Simulation summary

With DFT (LDA), we obtain for NiBiTe (space group No. 31) a volume of 21.9 Å^3/atom.
Calculations on ScAlWO6 (space group P-31c) with r2SCAN+D3(BJ) yield a volume of 10.6 Å^3/atom.
With r2SCAN+rVV10, we obtain for CsAuUS3 (space group No. 63) a volume of 27.0 Å^3/atom.
With SevenNet-0 (machine-learned potential), we obtain for Sc4P2Se3 (space group No. 12) a volume of 22.9 Å^3/atom.
With PET-MAD-S 1.6 (machine-learned potential), we obtain for Be3Zn3S5Se (space group P3m1) (+2% biaxial strain in the (0001) plane) a volume of 18.0 Å^3/atom.
Calculations on La6GeAs3S2 (space group No. 12) with r2SCAN+rVV10 yield a volume of 28.3 Å^3/atom.
Calculations on Zn3BiClI2 (space group No. 6) with DFT-HSE06 yield a volume of 33.9 Å^3/atom.
Calculations on orthorhombic beta-LiAlO2 with DFT-r2SCAN yield a volume of 10.1 Å^3/atom. Measurements on LiAlO2 (P41212) find a volume of 10.43 Å³/atom (345 K, diffraction).
Calculations on BaGeS3 (space group No. 14) with r2SCAN+rVV10 yield a volume of 26.3 Å^3/atom.
Calculations on wurtzite InBi with PET-OMat-S (machine-learned potential) yield a volume of 40.3 Å^3/atom. Experiment gives InBi (P4/nmm) a volume of 29.88 Å³/atom (diffraction).
Calculations on LaSiBO5 stillwellite (space group No. 144) with DFT-r2SCAN yield a volume of 11.5 Å^3/atom. Experimentally, it has a volume of 11.33 Å³/atom (diffraction).
With DFT-r2SCAN, we obtain for YRhZn (space group No. 62) a volume of 18.7 Å^3/atom.
Calculations on Sn2HfPbO6 (space group No. 99) with DFT-r2SCAN yield a volume of 13.9 Å^3/atom.
With rVV10, we obtain for 2H-TaS2 (ε_biax = -1.5% in the (0001) plane) a volume of 19.3 Å^3/atom. Experimentally, unstrained TaS2 (P63/mmc) has a volume of 19.18 Å³/atom (diffraction).
With DFT-r2SCAN, we obtain for ZnSe (space group No. 160) a volume of 22.7 Å^3/atom. Experimentally, ZnSe (F-43m) has a volume of 22.76 Å³/atom (diffraction).
With mBEEF, we obtain for Nb3In (space group No. 194) a volume of 18.6 Å^3/atom. In experiments on Nb3In (Pm-3n), the volume is 18.64 Å³/atom (diffraction).
Calculations on AgSn2 (space group No. 225) (ε_biax = +1.6% in the (111) plane) with PBEsol+D3(BJ) yield a volume of 23.7 Å^3/atom.
With DFT-r2SCAN, we obtain for CrBe12 (space group No. 139) a volume of 8.3 Å^3/atom.
With DFT-r2SCAN, we obtain for Ta6C3N (space group No. 146) a volume of 12.7 Å^3/atom.
Calculations on Ru2GaP (space group No. 123) with DFT-r2SCAN yield a volume of 12.9 Å^3/atom.
With DFT (LDA), we obtain for CaWS4 (space group No. 88) a volume of 22.5 Å^3/atom.
Calculations on ScIr2Ga (space group No. 225) with DFT-PBEsol yield a volume of 14.8 Å^3/atom.
Calculations on Hf6FeSb2 (space group No. 189) with DFT-r2SCAN yield a volume of 20.6 Å^3/atom.
With PET-OMAD-S+D3(BJ) (machine-learned potential), we obtain for Cs2Sr2AsSb (space group No. 99) a volume of 40.2 Å^3/atom.